Computed values

Calculations on orthorhombic CrO₃ [Ama2, No. 40] with r²SCAN+rVV10 yield an interchain binding energy of 137 meV/Å.
Experimentally, VPt3 (I4/mmm) has a formation enthalpy of -110 kJ/mol (direct synthesis calorimetry at 1473 K). Calculations on hexagonal VPt₃ [P6₃/mmc, No. 194] with DFT-PBE yield an E_form of -0.45 eV per atom.
When SiO2 (P42/mnm) is measured, the optical gap is 8.75 eV (single crystal, 290 K, optical absorption threshold). Calculations on orthorhombic tridymite (SiO2) [C2221] with HSE06@PBE yield a calculated direct gap Eg,dir of 7.356 eV.
With GW (G0W0@r²SCAN), we obtain for BaSrNF [R3m] (start: r²SCAN) a calculated bandgap of 2.84 eV.
With DFT-PBEsol, we obtain for tetragonal TaAgCuAl [P4mm, No. 99] a wavenumber of the lowest-lying optical phonon at the Brillouin zone centre (negative if imaginary) of 107.2 cm-1, a phonon resistivity ρph perpendicular to c at room temperature of 9.326 μΩ·cm, a ρph(300 K) along c of 14.67 μΩ·cm and an electronic mean free path ℓ at room temperature of 14.48 nm.
With DFT-r2SCAN, we obtain for orthorhombic Bi₂(IO₃)₃(IO₄) [P2₁2₁2₁, No. 19] a magnetic moment per atom of 0.00 μB per atom.
With DFT-r2SCAN, we obtain for cubic La₃Au₃Bi₄ [I4̄3d, No. 220] a V/N of 28.1 A^3/atom.
With DFT-r2SCAN, we obtain for RaBa2FeO5 [I4/mcm] a theoretical density of 6.66 g/cm³, an energy above the convex hull of competing phases of -21 meV atom⁻¹ and a cohesive energy Ec of 5.19 eV per atom.